Simulation summary

r2SCAN predicts that BaSrO2 [R-3m] has a bulk modulus B of 83 GPa. r2SCAN gives tetragonal Sc2LiCu2 [I4/mmm, #139] (in the unit cell of Sc2PtCu2) a bulk modulus B of 86 GPa. r2SCAN predicts that tetragonal V4CoRu5 [P4/mmm, #123] has a bulk modulus B of 246 GPa. r2SCAN gives Co2Pd3ZnAl3 [I4mm] a bulk modulus B of 163 GPa. r2SCAN predicts that hexagonal Au2In3 [P6_3/mmc, #194] has a bulk modulus B of 77 GPa. r2SCAN+rVV10 predicts that tetragonal SrMgBi2 [I4/mmm, #139] has a bulk modulus B of 36 GPa. PBEsol gives ScHfCuZn [P4mm] a bulk modulus B of 107 GPa. r2SCAN predicts that Zr3SnO8 [P-1] has a bulk modulus B of 197 GPa. PBEsol predicts that rhombohedral SrCd2As2O8 [R-3, #148] has a bulk modulus B of 90 GPa. r2SCAN+rVV10 gives monoclinic C10H6Ag2N10O6 [C2/c, #15] a bulk modulus B of 26 GPa. PBEsol predicts that tetragonal TiNb3 [P4/nmm, #129] has a bulk modulus B of 159 GPa. PBEsol gives orthorhombic In2Al3As3P2 [Imm2, #44] a bulk modulus B of 70 GPa. r2SCAN predicts that cubic SrBi4Cu3O12 [Im-3, #204] has a bulk modulus B of 147 GPa. r2SCAN gives hexagonal YAuSi [P6_3/mmc, #194] a bulk modulus B of 107 GPa. r2SCAN+U gives monoclinic copper germanate (CuGeO3) [Cc, #9] a bulk modulus B of 208 GPa. Experimentally, CuGeO3 (orthorhombic, Pmma) has a bulk modulus of 39.5 GPa (hydrostatic pressure medium, high-pressure X-ray diffraction). r2SCAN gives delta-TaN [Fm-3m] a bulk modulus B of 354 GPa. When TaN (P-6m2) is measured, the bulk modulus is 369 GPa (powder, synchrotron XRD in a diamond anvil cell to 41 GPa).